HSE06 predicts that Ag7Sn (Fm-3m) (+1% biaxial strain in the (111) plane) has a lowest optical phonon at the zone centre (negative if imaginary) of 60.34 cm⁻¹. MACE-MPA-0 (machine-learned potential) gives AlFeSrSe4 (P4/nbm) a volume of 27 Å³ per atom. r²SCAN+rVV10 shifted to the HSE06 gap gives HfLiNaBr6 (P-31c) a refractive index at 589 nm (across c) of 1.98 and a refractive index at 589 nm (along c) of 1.97. r²SCAN gives ZnNi3Zr2 (P6_3/mmc) a formation energy of -0.4 eV per atom. r²SCAN+rVV10 gives SnCl2·2H2O (P21/c) a vibrational free energy (50 K) of 162 meV/atom, a vibrational free energy (100 K) of 160 meV/atom, a vibrational free energy (200 K) of 147 meV/atom, a vibrational free energy (298 K) of 129 meV/atom, a vibrational free energy (600 K) of 43 meV/atom and a vibrational free energy (1000 K) of -115 meV/atom. r²SCAN-L predicts that Ag2Cu2MgSr (P-3m1) has a density of states within about 0.2 eV of the Fermi level of 0.406 states/eV per atom. phonons at Γ and the response to a field (r²SCAN) predicts that LaAgOTe (P4/nmm) has a static permittivity, as AMSET was given it of 19.5 and a polar phonon's effective energy of 31 meV. r²SCAN predicts that AuYS2 (Pnma) has a hole mass (along b) of 0.51 m_e and a hole mass (along c) of 0.69 m_e. HSE06 predicts that C17H13ClO2 (P2_1) has a theoretical band gap of 4.2 eV. r²SCAN gives Ni4ScAs2 (P4_2/mnm) a volume of 13 Å³ per atom. r²SCAN+rVV10 gives In4BaSe7 (Pmn2_1) an energy above hull of 34 meV/atom, a cohesive energy of 3.62 eV/atom and a density of 5.36 g/cm³. r²SCAN gives InAgCuZr (F-43m) a mean Bader basin volume (Zr) of 15.0 Å³, a mean Bader basin volume (Cu) of 16.8 Å³, a mean Bader basin volume (Ag) of 20.1 Å³ and a mean Bader basin volume (In) of 19.6 Å³. r²SCAN gives AuLaGe3 (I4mm) (remark: elastically unstable) an elastic constant (C11) of 95.6 GPa, an elastic constant (C12) of 107 GPa, an elastic constant (C13) of 58.9 GPa, an elastic constant (C33) of 146 GPa, an elastic constant (C44) of 30.3 GPa and an elastic constant (C66) of 20.3 GPa. r²SCAN gives Ni4LaCaSi2 (P-6m2) a shear modulus of 42.6 GPa, a Young's modulus of 112 GPa, a Poisson ratio of 0.31, a density of 5.71 g/cm³, a hydrostatic bulk modulus of 95.1 GPa and a universal anisotropy index of 1.9. r²SCAN+SOC gives L12 TiCo3 (Pm-3m) (remark: doubtful) a net magnetic moment of 0.7 μB per atom. r²SCAN gives BaCa4Co2N4 (P4/ncc) a net magnetic moment of 0.0 μB per atom. r²SCAN+rVV10 with HSE06 band edges gives a Cl_i center in ThCl4 (I4_1/amd) a zero phonon line (electron capture at charge 0) of 4.34 eV, a relaxation energy (electron capture at charge 0) of 1.83 eV, an emission peak if radiative (electron capture at charge 0) of 2.51 eV and an emission width at 300 K (electron capture at charge 0) of 0.75 eV. PBEsol predicts that YKS2 (P6_3/mmc) has a theoretical band gap of 2.2 eV. In experiments on YKS2 (R-3m), the optical gap is 4.01 eV (at room temperature, from photoluminescence excitation spectra, on an Eu-doped single crystal). r²SCAN with HSE06 band edges gives a V_Cr center in CrSr2N3 (P-1) (defect formation energy minimized over growth conditions) a formation energy with Fermi level at valence band top (charge +2) of 2.29 eV, a formation energy with Fermi level at valence band top (charge +1) of 2.61 eV and a formation energy with Fermi level at valence band top (charge 0) of 3.87 eV. WC gives Cr4Mo(101) surface (I4/m) (10.6-Å-thick slab) a theoretical band gap of 0.0 eV. r²SCAN predicts that Gd2Cu(SeO3)4 (P21/c) has a magnetisation of 0.54 T. r²SCAN gives Ba9Ge4O (I4/m) a mean on site force constant (Ba) of 47 N/m, a mean on site force constant (Ge) of 48 N/m and a mean on site force constant (O) of 48 N/m. r²SCAN predicts that Al4Pt3La2Ge (P-4m2) has a plasma frequency of 3.93 eV, a rms Fermi velocity of 4.74 ×10⁵ m/s, a resistivity times mean free path of 16.5 ×10⁻¹⁶ Ω m², a lowest plasma frequency of 1.96 eV, a highest plasma frequency of 4.61 eV and a resistivity times mean free path along best axis of 12.2 ×10⁻¹⁶ Ω m². r²SCAN predicts that Ba3Rh2Hg2 (C2/m) has a mean Bader charge (Ba) of 1.19 e, a mean Bader charge (Rh) of -0.87 e and a mean Bader charge (Hg) of -0.91 e.